According to HSE06+BSE, NaK$_{2}$PO$_{4}$ (I$\bar{4}$, no. 82) has a binding energy of the first direct exciton of 1.172 eV and a refractive index at λ = 589 nm from the Bethe–Salpeter equation of 1.647.
At the r2SCAN meta-GGA level, TiNb3O6 (R-3) shows a shear modulus of 80 GPa and an E of 206 GPa.
At the r2SCAN meta-GGA level, Ti$_{3}$Hf$_{2}$Sb$_{2}$ (C2/m, no. 12) shows a N(E$_{F}$) with SOC of 0.50 per eV per atom.
According to r²SCAN+rVV10 with HSE06 band edges, N on Te's site in Cu2CdSiTe2Se2 (Fmm2) (in the growth that favours it most) has a defect formation enthalpy with the Fermi energy at midgap of 2.77 eV.
At the r²SCAN+D3(BJ)-ATM level, Zr4Ta4Si3Ge (Amm2) shows a volume of 18.1 Å^3/atom.
According to r2SCAN meta-GGA, AlFeV$_{2}$ (I4/mmm, no. 139) has a minimum iron–aluminum bond distance d$_{min}$ of 2.53 Å, a minimum vanadium–iron bond distance d$_{min}$ of 2.54 Å and a d$_{NN}$(V–V) of 2.62 Å.
At the r2SCAN meta-GGA level, Ag$_{8}$Si (I4/mmm, no. 139) shows a colour parameter L* of 91, a CIELAB red-green coordinate a* of 0.00, a yellowness (b*) of 7 and a chroma (C*$_{ab}$) of 7.
According to HSEsol, Mg5TeSe4 (I-4m2) has a volume of 27.2 Å^3/atom.
According to r²SCAN+rVV10 with HSE06 band edges, a SrZrN$_{2}$(10$\bar{1}$4)/GdAlO$_{3}$(100) junction (remark: 4f levels left out) has a valence band discontinuity ΔE$_{v}$ (positive if higher in SrZrN$_{2}$) of 2.76 eV and a conduction band discontinuity ΔE$_{c}$ (positive if higher in SrZrN$_{2}$) of -2.93 eV.
At the r2SCAN meta-GGA level, Ti$_{3}$Se (Cmcm, no. 63) (lattice parameters set to Ti$_{3}$S values) shows an average nearest-neighbor distance of 2.523 Å and a mean distance between the selenium site and the 9 closest atoms of 2.553 Å.
At the HSE06 hybrid DFT level, an Y atom occupying a Zr lattice site in zircon (ZrSiO$_{4}$) shows a trap level E$_{t}$ − E$_{v}$ (+1/0) of 0.04 eV, a trap depth E$_{c}$ − E$_{t}$ (+1/0) of 6.41 eV, a trap level E$_{t}$ − E$_{v}$ (0/-1) of 0.29 eV and a trap depth E$_{c}$ − E$_{t}$ (0/-1) of 6.17 eV.
At the r2SCAN meta-GGA level, Ti3TaRh2 (P4/mmm) shows an absorption cross section per unit volume of a small sphere in water from 400 to 700 nm of 13 μm²/μm³ and an absorption cross section per unit volume of a small sphere in water from 700 to 1350 nm of 4.2 μm²/μm³.
At the HSE06 hybrid DFT level, a (100)-oriented Cd$_{4}$TeSe$_{3}$ surface (P$\bar{4}$3m, no. 215) (terminated by half a plane of Cd, with 2 Se beneath, from the bulk band edges) shows a surface IP of 5.85 eV.
According to r2SCAN meta-GGA, Re$_{2}$La$_{5}$O$_{12}$ (C2/m, no. 12) has a magnitude of the spin contribution to the rhenium magnetic moment in the presence of SOC of 0.50 μB.
At the Boltzmann equation in r²SCAN, with Ge's mass set to 24.3 level, ilmenite-type magnesium metagermanate (R$\bar{3}$, no. 148) (temperature: 300, grain: 20, mass of: Ge, mass: 24.3) shows a share of κ$_{lat}$ due to interband phonon tunnelling at room temperature (r2SCAN, Boltzmann equation, mass substitution on one element) of 2.51 %, a r2SCAN BTE 4ph share of heat-carrying phonon scattering at room temperature with mass substitution on one element of 3.6 %, a Λ$_{50}$ at room temperature (phonon BTE, r2SCAN, mass of one element changed) of 42.1 nm, a κ$_{ph}$,a (300 K, r2SCAN BTE, modified mass for one atomic species) of 23.09 W/(m K), a κ$_{l}$,b (300 K, BTE, r2SCAN, mass substitution on one element) of 23.09 W/(m K) and a lattice thermal conductivity along the c axis at room temperature (BTE, r2SCAN, one element's mass modified) of 18.44 W/(m K).
According to r2SCAN meta-GGA, VW2Mo (Fm-3m) has a N(E$_{F}$) with SOC of 0.41 per eV per atom.
According to r²SCAN+rVV10, Ca2HfZrSb4 (P2/m) has an enthalpy of formation of -0.95 eV atom⁻¹.
According to r2SCAN meta-GGA, Hf3CoBi (P21/m) has a hafnium 5d density of states at the Fermi energy per eV per hafnium atom of 0.79, a cobalt 3d density of states at the Fermi energy per eV per cobalt atom of 0.48, a bismuth 6s density of states at the Fermi energy per eV per bismuth atom of 0.015 and a bismuth 6p density of states at the Fermi energy per eV per bismuth atom of 0.14.
According to DFT (PBEsol), NaLi2N9 (C2/m) has a volume of 11.9 Å^3/atom.
At the r2SCAN meta-GGA level, Ir$_{2}$BaGe$_{2}$ (Fddd, no. 70) shows an enthalpy of formation of -0.66 eV atom⁻¹.
According to r2SCAN meta-GGA, Sn$_{4}$PdRh$_{2}$ (R$\bar{3}$m, no. 166) has a Re(ε) at 633 nm of -0.50 and an imaginary relative permittivity (2nk) at 633 nm of 13.
At the r²SCAN+rVV10 level, a (11$\bar{1}$)-oriented OsSbSe surface (P2$_{1}$/c, no. 14) shows a surface energy σ of 1.50 J/m2.
At the r2SCAN meta-GGA level, Be$_{2}$MgSe$_{3}$ (Cc, no. 9) shows a maximum Pockels coefficient r$_{max}$ of 0.76 pm/V, a largest product of the cubed refractive index and the Pockels coefficient of 8.85 pm/V and a maximum electro-optic figure of merit n³r/ε (ε along the field) of 1.13 pm/V.
According to r²SCAN+rVV10, CuGe6Te7 (R3) has a net magnetization of 0.00 μ_B/atom.
At the r²SCAN+rVV10 level, DyTlSe$_{2}$ (R$\bar{3}$m, no. 166) shows a number of electrons in occupied 6s states per Tl atom of 1.9, a normalized first moment of the occupied Tl 6s projected density of states about the VBM of -5.00 eV, a number of electrons in occupied 6p states per Tl atom of 0.9, a number of electrons in occupied 5d states per Dy atom of 1.8, a number of electrons in occupied 4p states per Se atom of 4.6 and a normalized first moment of the occupied Se 4p projected density of states about the VBM of -2.73 eV.
At the DFT (PBEsol) level, BaCo2F6 (P-31m) (+0.8% uniaxial strain along [11-20]) shows a wavenumber of the lowest-lying optical phonon at the Brillouin zone centre (negative if imaginary) of 73.90 cm⁻¹.
At the r2SCAN meta-GGA level, Ga$_{3}$Ni$_{4}$MgLa$_{2}$ (P$\bar{4}$m2, no. 115) shows a 11 component of the elastic stiffness tensor in Voigt notation of 130 GPa, a 12 component of the elastic stiffness tensor in Voigt notation of 68.9 GPa, a 13 component of the elastic stiffness tensor in Voigt notation of 85.8 GPa, a 33 component of the elastic stiffness tensor in Voigt notation of 113 GPa and a 66 component of the elastic stiffness tensor in Voigt notation of 7.7 GPa.
According to DFT (PBEsol), tungsten disilicide (WSi$_{2}$) (Pnma, no. 62) (-0.8% equibiaxial strain in (001)) has a volume of 13.9 Å^3/atom. In experiments on unstrained WSi2 (I4/mmm), the volume is 13.48 Å³/atom (diffraction).
According to r²SCAN+U, RhCrCa$_{2}$O$_{6}$ (P2$_{1}$/c, no. 14) has a DOS at E$_{F}$ of 0.38 per eV per atom.
According to HSE06 hybrid DFT, RaSr2MgSi2O8 (P-3m1) has a calculated E$_{g}$ (direct) of 6.66 eV.
At the DFT (PBEsol) level, Al$_{2}$In$_{3}$P$_{5}$ (C2/m, no. 12) (+2.4% equibiaxial strain in (001)) shows a DOS within ~0.2 eV of E$_{F}$ of 0.454 states/eV per atom, an energy relative to the unstrained structure of 9.319 meV per atom and an average in-plane normal stress (+ tensile, − compressive) of 3.303 GPa.
At the r2SCAN meta-GGA level, Al$_{4}$Sb$_{3}$As (P$\bar{4}$3m, no. 215) shows a powder d$_{eff}$ of 43.5 pm/V, a max. d$_{SHG}$ (all polarizations parallel) of 59.4 pm/V, a refractive index of 3.129 and a Miller's rule coefficient Δ of 0.064 pm/V.